Task: estimate the optB86b-vdW result for inverse Heusler Fe2CoGa.
Answer: volume 11.4 Å³/atom
Experimentally, Fe2CoGa (Fm-3m) has a volume of 11.99 Å³/atom (diffraction).

Q: What does hybrid DFT (HSE06) give for AlSiP (space group Cm)?
A: The volume is 20.5 Å³/atom.